First-principles data

delta′-NbN (P63/mmc); revTPSS; volume: 10.9 A^3/atom [measured: volume = 10.55 Å³/atom (diffraction)]